With DFT (PBEsol), we obtain for AgSn4Sb5 in I4/mmm (remark: without LO-TO splitting) a top optical phonon of 146 cm⁻¹.

Calculations on SnCs2Cl3Br in I4mm with DFT (PBEsol) (remark: without LO-TO splitting) yield a top optical phonon of 171 cm⁻¹.

With DFT (r2SCAN), we obtain for Rb4Ca3H10 in I4/mmm (remark: without LO-TO splitting) a top optical phonon of 1235 cm⁻¹.

With PET-OMAD-S+D3(BJ) (machine-learned potential), we obtain for Al2GaSc2N5 in I-4m2 (remark: without LO-TO splitting) a top optical phonon of 759 cm⁻¹.

With PET-OMat-S (machine-learned potential), we obtain for Cu3MgS3Te in P3m1 (remark: without LO-TO splitting) a top optical phonon of 393 cm⁻¹.

With DFT (r2SCAN), we obtain for PdB2O4 in I-42d (remark: without LO-TO splitting) a top optical phonon of 1176 cm⁻¹.

With DFT (r2SCAN), we obtain for TiZrPb2O6 in Cm ((010)-plane biaxial strain: -3%) (remark: without LO-TO splitting) a top optical phonon of 794 cm⁻¹.

Calculations on Cu2ScAlO4 in P-3m1 with DFT (r2SCAN) (remark: without LO-TO splitting) yield a top optical phonon of 771 cm⁻¹.

Calculations on Cd2Hg2SeTe3 in R-3m with PET-MAD-S 1.6 (machine-learned potential) (remark: without LO-TO splitting) yield a top optical phonon of 122 cm⁻¹.

Calculations on spinel Fe2MnO4 in Fd-3m with r2SCAN+U (remark: without LO-TO splitting) yield a top optical phonon of 633 cm⁻¹. As measured, Fe2MnO4 (Fd-3m) has a highest zone-centre phonon of 609 cm⁻¹ (nanostructure, 6 nm, Raman).

Calculations on Sn2Cu2Eu in C2/m (lattice parameters set to CaCu2Sn2 values) with DFT (PBEsol) (remark: without LO-TO splitting) yield a top optical phonon of 219 cm⁻¹.

With DFT (PBEsol), we obtain for CdCu2SiTe4 in Aem2 (remark: without LO-TO splitting) a top optical phonon of 334 cm⁻¹.

Calculations on ZrPbP2O8 in P-3m1 (lattice parameters set to BaZrP2O8 values) with SevenNet-0 (machine-learned potential) (remark: without LO-TO splitting) yield a top optical phonon of 1097 cm⁻¹.

With DFT (r2SCAN), we obtain for TaBa3O6 in C2/m (remark: has imaginary modes; without LO-TO splitting) a top optical phonon of 727 cm⁻¹.

Calculations on LaNa2KI6 in R3 with r2SCAN+D3(BJ) (remark: without LO-TO splitting) yield a top optical phonon of 156 cm⁻¹.

With DFT (PBEsol), we obtain for ZnIrHfMg in F-43m (lattice parameters set to MgTiIrZn values) (remark: without LO-TO splitting) a top optical phonon of 326 cm⁻¹.

Calculations on CdO in Fm-3m (-1.5% biaxial strain in the (110) plane) with hybrid DFT (HSE06) (remark: without LO-TO splitting) yield a top optical phonon of 291 cm⁻¹. In the lab, unstrained CdO (rocksalt, Fm-3m) shows a highest zone-centre phonon of 262 cm⁻¹ (infrared measurements).

With PET-OMAD-S (machine-learned potential), we obtain for Ta3Nb3CN2 in P3m1 (remark: without LO-TO splitting) a top optical phonon of 648 cm⁻¹.

With DFT (r2SCAN), we obtain for AgC5N6H3 in P21/c (+2.4% uniaxial strain along [001], other dimensions held) (remark: without LO-TO splitting) a top optical phonon of 3191 cm⁻¹.

With DFT (PBEsol), we obtain for CrB-type AlHf (remark: without LO-TO splitting) a top optical phonon of 400 cm⁻¹.

Calculations on Cu4Hg in I4/m (+1% uniaxial deformation along [110]) with DFT (r2SCAN) (remark: without LO-TO splitting) yield a top optical phonon of 196 cm⁻¹.

With DFT (r2SCAN), we obtain for tetragonal As2O5 (remark: without LO-TO splitting) a top optical phonon of 969 cm⁻¹.

With PET-MAD-S 1.6 (machine-learned potential), we obtain for ordered Sr0.25Ca0.75Po in Pm-3m (remark: without LO-TO splitting) a top optical phonon of 136 cm⁻¹.

Calculations on TiPt2SSe5 in P3m1 with r2SCAN+D3(BJ) (remark: without LO-TO splitting) yield a top optical phonon of 325 cm⁻¹.

With DFT (PBEsol), we obtain for Y3PtIn3Sn2 in P-62m (remark: without LO-TO splitting) a top optical phonon of 179 cm⁻¹.

With r2SCAN+rVV10, we obtain for NbF5 in Pmc21 (remark: without LO-TO splitting) a top optical phonon of 761 cm⁻¹.

Calculations on GaTaY in P4/nmm with SevenNet-l3i5 (machine-learned potential) (remark: without LO-TO splitting) yield a top optical phonon of 189 cm⁻¹.

Calculations on C10Cl4N4S4 in P2_1/c with rVV10 (remark: without LO-TO splitting) yield a top optical phonon of 1482 cm⁻¹.

Calculations on Au2CaSi2 in I4/mmm with hybrid DFT (HSE06) (remark: without LO-TO splitting) yield a top optical phonon of 457 cm⁻¹.

With DFT (PBEsol), we obtain for YInS2 in R-3m (remark: without LO-TO splitting) a top optical phonon of 260 cm⁻¹.

With r2SCAN+U, we obtain for YBi3Cr4O12 in Pm (remark: without LO-TO splitting) a top optical phonon of 678 cm⁻¹.

Calculations on SnSi3 in P-4m2 with PET-MAD-S 1.6 (machine-learned potential) (remark: without LO-TO splitting) yield a top optical phonon of 459 cm⁻¹.